Q: What does r²SCAN+rVV10 give for 3C-Ag(100) covered by hexagonal TaSi2(0001), lattice match 4?
A: The W_sep is 2.28 J/m2, the shortest interatomic distance across the interface is 2.52 Å and the contact potential difference Φ(TaSi2) − Φ(Ag) is 0.0236 eV.

Task: estimate the r²SCAN result for Si incorporated on the Pd sublattice in B2 AlPd (space group Pm-3m) (substitution level 1/16).
Answer: electronic DOS in a window of about ±0.4 eV centered on the Fermi energy 0.278 states/eV per atom

Q: What does r²SCAN give for trigonal Hg3K6F14 (space group P3)?
A: The Hg–F nearest-neighbor distance is 2.08 Å and the K–F nearest-neighbor distance is 2.55 Å.

Task: estimate the r²SCAN result for tetragonal Sn3TiBa4S12 (space group I4mm).
Answer: atomic volume 27.0 A^3/atom

Task: estimate the r²SCAN with hybrid band edges result for an a-Y0.6Ga0.4O1.5 gate dielectric on Si (remark: a learned potential made the glass; this method failed its lab check).
Answer: conduction band offset (Y0.6Ga0.4O1.5 minus Si) 1.019 eV and valence band offset (barrier for holes from Si into Y0.6Ga0.4O1.5) 3.346 eV

Q: What does r²SCAN+rVV10 with HSE06 band edges give for tetragonal KN3(100) on top of cubic Ge(111)?
A: The band offset VBM(KN3) − VBM(Ge) is -3.67 eV and the band offset CBM(KN3) − CBM(Ge) is 1.18 eV.

Task: estimate the diffusion Monte Carlo on cohesion (with LDA's fixed nodes, against r²SCAN) result for tetragonal Zr2Sr3O7 (space group I4/mmm).
Answer: DMC correction to E_coh -0.01 eV atom⁻¹

Task: estimate the r²SCAN result for a neutral O vacancy in BaSb2B4O12 (space group C2/c) (site 8f at 0.19 0.18 0.15, O-rich).
Answer: E_form 3.63 eV

Task: estimate the r²SCAN result for Sc4Mg3Co (space group P4/mmm).
Answer: logarithmic volume derivative of the magnetic moment 1.34 and incompressibility K 56.5 GPa

In experiments on Sr2YSbO6 (tetragonal), the static permittivity is 10.9 (at 1 MHz).
Task: estimate the r²SCAN result for Sr2YSbO6 (space group P21/c).
Answer: static k value 16.6

Task: estimate the r²SCAN result for tetragonal CoWTi2 (space group P4/mmm).
Answer: mean Ti Bader volume 10.0 Å³, mean W Bader volume 21.4 Å³ and mean Co Bader volume 17.2 Å³

Q: What does r²SCAN give for tetragonal GaInSr2 (space group P4/mmm)?
A: The interband ε2 at 0.5 eV is 215, the interband ε2 at 0.75 eV is 72, the interband ε2 at 1 eV is 25, the interband ε2 at 1.25 eV is 17, the interband ε2 at 1.5 eV is 17 and the interband ε2 at 2 eV is 10.

When CdS (F-43m) is measured, the formation enthalpy is -148 kJ/mol (at 298 K, by oxide melt solution calorimetry).
Q: What does r²SCAN give for zinc-blende cadmium sulfide (space group F-43m)?
A: The formation enthalpy is -0.81 eV atom⁻¹.

Task: estimate the r²SCAN result for tetragonal GaPt4La2Si3 (space group P-4m2) (remark: metallic, and in good metals electrons carry most of the heat).
Answer: B/G ratio 3.08, speed of longitudinal sound waves 4.43 km/s, shear-wave speed cs 2.11 km/s, average sound speed v_avg 2.37 km/s, Debye characteristic temperature 267 K and glass limit of κ_lat 0.69 W m-1 K-1

Q: What does r²SCAN+SOC give for monoclinic LiCl·2H2O (space group P21/c)?
A: The spin splitting of the valence band is 0.00 meV, the linear spin-splitting coefficient for holes is 0.00 eV Å, the spin-orbit-induced spin splitting in the conduction band is 0.00 meV and the CB spin-splitting coefficient α is 0.00 eV Å.

Task: estimate the r²SCAN+rVV10 result for triclinic C8H7CoN3O2S2 (space group P-1).
Answer: NV (300 K) 4.8e+20 cm^-3 and energy separation to the next valence band of the same spin 0.14 eV

Q: What does r²SCAN+U give for monoclinic RuCoSrO5 (space group C2/c)?
A: The magnitude of CQ(Co) is 132 MHz, the Co NQR frequency ν_NQR (highest line) is 27.0 MHz, the principal component of the electric field gradient at the ruthenium site is -2.80 ×10²¹ V/m², the ruthenium electric field gradient (EFG) asymmetry parameter is 0.27, the magnitude of CQ(Ru) is 31.2 MHz and the Ru NQR frequency ν_NQR (highest line) is 9.23 MHz.

Q: What does r²SCAN give for Mg8SeSTe6 (space group Pm) (-2% uniaxial strain along [010])?
A: The atomic volume is 31.0 A^3/atom.

Q: What does r²SCAN+U+rVV10 give for triclinic MoAg2CsBr8 (space group P-1)?
A: The E above hull is 62 meV atom⁻¹ and the mass density is 4.68 g/cm3.

Task: estimate the r²SCAN+rVV10 result for monoclinic MnC6O2N6H8 (space group C2/m).
Answer: net spin moment 0.00 μB/atom

Task: estimate the RPBE result for the (001) tetragonal Sn2Sc4N surface (space group I4/mmm).
Answer: RPBE adsorption energy of C 2.65 eV

Q: What does PBEsol give for rhombohedral SnAgCu (space group R-3m)?
A: The frequency of the lowest Γ-point optical mode (negative values denote imaginary frequencies) is 38.91 cm-1, the phonon-limited basal-plane resistivity at 300 K is 7.050 micro-ohm cm, the phonon-limited electrical resistivity ρc at 300 K is 18.54 micro-ohm cm, the EPC constant λ is 0.327 and the mean free path of electrons at 300 K is 14.68 nm.

In the lab, SnO2 (P42/mnm) shows a shear modulus of 98 GPa (polycrystal, 293 K) and a Young's modulus of 263 GPa (298 K).
Q: What does r²SCAN give for alpha-PbO2-type tin dioxide?
A: The G-modulus is 91 GPa and the elastic modulus (E) is 238 GPa.

Task: estimate the r²SCAN+rVV10 result for cubic ThCs2Br6 (space group Fm-3m).
Answer: electron DOS effective mass 18 mₑ, Nc at 300 K 1.9e+21 cm^-3, energy of the next conduction band above the lowest one 0.18 eV, hole effective mass mp* 1.8 mₑ, density of states effective mass of holes 7.1 mₑ and NV (300 K) 4.7e+20 cm^-3